| compound | symmetry | case | theory | remark | result | experiment |
|---|---|---|---|---|---|---|
| Ti2Pd2Au2InAl | P-4m2 | neutral Au-on-In antisite, 32-atom cell | BEEF-vdW | - | DOS within ~0.4 eV of EF 0.660 states/eV per atom | - |
| GeSi2O6 | #15 | neutral O vacancy (VO) | r²SCAN with the RPA's correction | - | RPA-corrected E_vac (most electronegative element) 4.44 eV | - |
| yttrium bismuth oxide YBiO4 | #14 | - | r2SCAN meta-GGA | - | E_hull 0.0 meV per atom; cohesive energy (E_coh) 5.17 eV/atom; density 7.46 g cm⁻³; formation energy with SOC -2.129 eV/atom | - |
| niobium platinum silicide Nb2PtSi2 | #12 | Pt-site Au (AuPt), 1 in 6 | r²SCAN+rVV10 | doubtful: it includes the strain energy of another functional's geometry | substitution energy 1.7 eV | - |
| strontium titanium oxide SrTiO3 | #148 | +3% biaxial strain in the (10-10) plane | rigid-ion Morse (force field) | - | atomic volume 14 Å^3/atom | unstrained SrTiO3 (Pm-3m): volume 11.91 Å³/atom (diffraction) |
| Heusler Ni2MnIn | - | - | r2SCAN meta-GGA | - | density 8.71 g cm⁻³; energy relative to the most stable decomposition products 49 meV per atom; cohesive energy (E_coh) 3.94 eV/atom; DOS at EF 0.83 per eV per atom | - |
| SrGaSn | P-6m2 | - | r2SCAN meta-GGA | - | Ga quadrupolar coupling constant CQ (absolute value) 4.13 MHz; highest Ga NQR frequency 2.07 MHz; principal component of the electric field gradient at the tin site -10.3 ×10²¹ V/m²; (Vxx − Vyy)/Vzz at the Sn site 0.00 | - |
| calcium cadmium sulfide Ca3CdS4 | #123 | - | r2SCAN meta-GGA | - | E_hull 34 meV per atom; cohesive energy (E_coh) 4.41 eV/atom; density 3.34 g cm⁻³ | - |
| copper cadmium gallium selenide CuCd2GaSe4 | #121 | - | r2SCAN meta-GGA | - | hole Fröhlich mass 1.1 mₑ; Frohlich mass (electron) 0.080 mₑ | - |
| Cs2SeCl4 | #139 | - | r²SCAN+rVV10 shifted to the HSE06 gap | - | n∞ 1.81; high-frequency dielectric constant 3.27; RI at 589 nm 1.87; long-wavelength birefringence 0.327; birefringence at a wavelength of 589 nm 0.383; Abbe no. 19 | - |
| lithium scandium neptunium selenide Li2ScNpSe4 | #10 | - | r²SCAN shifted to the HSE06 gap | - | calculated energy difference ΔE (absorption onset minus band gap) 0.14 eV; lowest photon energy with direct absorption coefficient α_dir ≥ 10 μm⁻¹ 1.94 eV; α at 589 nm (direct transitions only) 21 per μm; ideal solar cell efficiency for a 0.5 μm thick absorber with direct absorption only 26.1 % | - |
| HfIr3(111)/Sb(0001) | - | - | r²SCAN+rVV10 | - | work of separation 2.25 J m-2; shortest interatomic distance across the interface 2.52 Å; contact potential Vc 0.543 eV | - |
| Mg-In-Sn compound MgIn3Sn2 | #65 | - | r2SCAN meta-GGA | - | n(Sn 5p) per atom summed over filled states 2.5; tin 5p band centre (filled states only, Fermi level at zero) -3.09 eV | - |
| C22H30NiS4 | #2 | - | r²SCAN+rVV10 | - | mh* along b 2.6 mₑ | - |
| gamma-Sn3N4 (111) surface | - | top layer half a layer of Sn, then Sn and 3 N | r2SCAN meta-GGA | - | E_vac − EF 5.4 eV | - |
| UIr2Ge2 | I4/mmm | - | r2SCAN meta-GGA | not the ground state | atomic volume 18 Å^3/atom | - |
| orthorhombic Sb2Se3 | Pnma | Sb on Se's site, site 4c at 0.37 0.25 0.55, in the growth that favours it most | r²SCAN+rVV10 with HSE06 band edges | - | defect formation energy with EF halfway between the VBM and CBM 0.72 eV | - |
| Al7BN8 | #8 | interstitial P (P(i)) | r²SCAN with HSE06 band edges | - | 300 K emission peak width (FWHM) for capture of a VBM hole by the 0 charge state 0.75 eV | - |
| Mg2PN3 | Cmc21 | electrons | r²SCAN + SOC | - | max. power factor/τ (T = 300 K) 11 ×10¹⁰ W/(m K² s); max. power factor/τ (T = 600 K) 37 ×10¹⁰ W/(m K² s); max. power factor/τ (T = 900 K) 65 ×10¹⁰ W/(m K² s) | - |
| C6H5FN2O2 | P21/c | - | r²SCAN+rVV10 | - | electron m* (∥ b) 2.2 mₑ; me* (8° from [101]) 3.2 mₑ; me* (5° from [10−1]) 16 mₑ | - |
| La4Ga2Sn5 | P2/m | - | r2SCAN meta-GGA | - | calculated VBM–CBM gap 0.0 eV | - |
| zinc manganese sulfide Zn3MnS4 | #156 | - | r2SCAN meta-GGA | without LO-TO splitting | highest Γ-point phonon frequency 341 1/cm | - |
| Pm-3m Ca3BiN(100) on I-42d SiO2(001) | - | - | r²SCAN+rVV10 | - | work of separation 2.10 J m-2; shortest interatomic distance across the interface 1.67 Å; interface dipole -1.66 eV | - |
| TlHSeO4 | P21/m | - | r2SCAN meta-GGA | - | principal component of the electric field gradient at the selenium site -7.01 ×10²¹ V/m²; (Vxx − Vyy)/Vzz at the Se site 0.90 | - |
| KSmP2S6 | #4 | at 300 K | r2SCAN meta-GGA | - | median phonon group velocity (heat-carrying modes, minimum-κ direction) 1.2 km s⁻¹; median τph (heat carriers, lowest-κ direction) 15 ps | - |
| Ge3Si2As | #166 | temperature: 300 | Boltzmann equation in r²SCAN+D4 | - | orientation-averaged phonon thermal conductivity at 300 K from r²SCAN Boltzmann transport calculations 38.11 W/mK; average frequency-normalised phonon broadening at 300 K from r2SCAN including dispersion interactions 0.3 %; coherence fraction κC/(κP + κC) at 300 K from r2SCAN BTE calculations 1.01 % | - |
| C5H5Ag2Cl2NS | P21/c | - | r²SCAN+rVV10 | - | atomic volume 13 Å^3/atom | volume 13.36 Å³/atom (293 K, diffraction) |
| pyrite-type ZnSe2 | - | - | HSE06 + SOC | - | Seebeck coefficient at zero doping and T = 900 K 125 μV/K | - |
| Zn-In compound ZnIn | #11 | - | r2SCAN meta-GGA | - | energy width ΔE of the hyperbolic window 0.00 eV; mean ε2 over 800–2500 nm (interband only, no Drude term) 42 | - |
| cesium potassium platinum oxide Cs2KPtO2 | #58 | - | r²SCAN+rVV10 | - | electron m* (∥ a) 3.1 mₑ; electron m* (∥ b) 3.2 mₑ; electron effective mass me* along the c direction 8.3 mₑ | - |
| Ni-Pt-Zn compound NiPt3Zn | #12 | - | r2SCAN meta-GGA | - | local magnetic moment on Ni 0.84 Bohr magnetons | - |
| CrMn6SnN2 | P4/mmm | (001) surface | RPBE | relaxed again to a volume 9% smaller than its try's | Ead of H using RPBE -0.35 eV | - |